orthorhombic CsPS₃ (space group Immm), Se_S defect (5-fold site), 1/18 substitution | HISS | theoretical widest gap in the density of states around E_F 3.429 eV | theoretical E_gap (HOMO-LUMO) 3.429 eV
orthorhombic GeSi₁₃ (space group Imm2), neutral V_Si defect (site 6 of 7), 70-atom host supercell | HSE06 hybrid DFT | theoretical widest gap in the density of states around E_F 0.336 eV | theoretical E_gap (HOMO-LUMO) 0.336 eV
ZrSSe (space group P2/m), neutral S vacancy, 24-atom cell | HSE06+D3(BJ) (remark: doubtful: the moment doesn't fit the electron count, so bands are partly filled on this k-mesh) | theoretical widest gap in the density of states around E_F 1.341 eV | theoretical E_gap (HOMO-LUMO) 0.000 eV | M_tot per cell 1 μB | largest single-site spin moment (m_max) 0.162 μB; vs expt.: undoped ZrSSe (alloy, P-3m1): band gap 1.32 eV (optical absorption)
monoclinic YSc₃In₂N₆ (space group C2), neutral V_Sc defect (site 3 of 3), 36-atom host supercell | HSE06 hybrid DFT (remark: doubtful: the moment doesn't fit the electron count, so bands are partly filled on this k-mesh) | theoretical widest gap in the density of states around E_F 2.029 eV | theoretical E_gap (HOMO-LUMO) 0.000 eV | M_tot per cell 1.5 μB | largest single-site spin moment (m_max) 0.440 μB